- H4C6S3N4 (P21/c, 68 atoms per cell, 150 K, diffraction): unit-cell volume (experimental) 925.3 Å³, or 13.61 Å³ per atom
- PbSe (cubic, Fm-3m, Z = 4): unit-cell volume (experimental) 231.5 Å³, or 28.93 Å³ per atom